alpha-potassium dichromate | HSE | calculated least direct gap: 4.26 eV | calculated band gap with spin-orbit coupling: 4.26 eV
AgP₁₅ in P1̄, P monovacancy (V(P)), site 2i at 0.37 0.55 0.63 | r2SCAN+rVV10 with HSE06 band edges (remark: further charges may be stable) | transition level above valence band (+1/-1): 0.95 eV | transition level below conduction band (+1/-1): 0.69 eV
Cd₃Te₂S in P3m1 | r2SCAN+rVV10 | mean linear thermal expansion at 300 K: 4.1 ppm/K | mean linear thermal expansion from 300 to 1000 K: 4.4 ppm/K | fully quasi harmonic thermal expansion at 300 K: 4.3 ppm/K | mean Gruneisen parameter at 300 K: 0.44 | thermal pressure at 300 K: 0.57 MPa/K | zero point swelling: 0.32 % of volume
Ti2Mo2Ni in I4/mmm | r²SCAN | energy of formation: -0.26 eV per atom
Sr₂MnPt₄Sb₃ in P4̄m2 | r²SCAN | electrons per atom (filled shells, Mn 3d): 5.4 | band centre from the Fermi level (filled shells, Mn 3d): -3.52 eV | electrons per atom (filled shells, Pt 5d): 9.2 | band centre from the Fermi level (filled shells, Pt 5d): -3.58 eV | electrons per atom (filled shells, Sb 5s): 1.7 | band centre from the Fermi level (filled shells, Sb 5s): -10.25 eV
Nb₂WMo₈ in C2/m | r²SCAN | interband ε2 (3 eV): 22 | interband ε2 (5 eV): 21
CuAg₃Au₂ in P1̄ | r²SCAN | field gradient Vzz (Cu): -0.99 ×10²¹ V/m² | field gradient's asymmetry (Cu): 0.25 | quadrupole coupling size (Cu): 5.26 MHz | highest NQR line (Cu): 2.66 MHz
CuGa₂AsS₂ in I4̄m2, at 300 K | r²SCAN | median free path (heat carriers): 150 nm | median speed (heat carriers): 2.6 km/s | median lifetime (heat carriers): 50 ps
O₀.₆₆₆₇Zr₀.₃₃₃₃ glass, O monovacancy (V(O)), mean over sites | r²SCAN (remark: the same calculation in HSE06 failed its lab check; a learned potential made the glass) | transition level above valence band (+2/+1): 3.38 eV | transition level above valence band (-1/-2): 3.97 eV | transition level above valence band (+1/-1): 3.67 eV
WPd6Zn in P4/mmm | MS-B86bl | energy of formation: -0.26 eV per atom
Ce₂PdS₄ in Fdd2 | r²SCAN | net moment: 0.00 μB per atom
CuGaI₄ in I4̄, at 0.5 GPa | HSE | lattice constant a: 6.285 Å | lattice constant c: 11.41 Å | density: 4.722 g/cm³ | mean distance to the nearest neighbour: 2.579 Å | shortest distance from Ga to its first shell of neighbours: 2.570 Å | longest distance from Ga to its first shell of neighbours: 2.570 Å [measured: CuGaI4 (I-4) at ambient pressure: a = 6.123, c = 11.497 Å (diffraction)]
Rb2AgAsS4 in Fddd | r2SCAN+rVV10 | energy above hull: 26 meV/atom | cohesive energy: 3.26 eV/atom | density: 3.48 g/cm³
Cd₂GeSiP₄ in I4̄ | Boltzmann equation in r2SCAN | share of the lattice thermal conductivity that is tunnelling between modes at 300 K by the Boltzmann equation in r2SCAN: 0.43 % | ratio of the best direction's lattice thermal conductivity to the worst's at 300 K by the Boltzmann equation in r2SCAN: 1.07 | lattice thermal conductivity in its worst direction at 300 K by the Boltzmann equation in r2SCAN: 12.39 W/(m K) | mean width of the phonons, as a share of their frequency, at 300 K by the Boltzmann equation in r2SCAN: 0.90 % | mean lattice thermal conductivity at 300 K by the Boltzmann equation in r2SCAN: 12.99 W/(m K)
MgSb₂Te₄ in R3̄m | vdW-DF-cx | calculated band gap: 0.20 eV
HfMnSb₂ in P3̄m1 | r²SCAN | absorption of a small sphere in water (400 to 700 nm): 14 μm²/μm³ | absorption of a small sphere in water (700 to 1350 nm): 7.4 μm²/μm³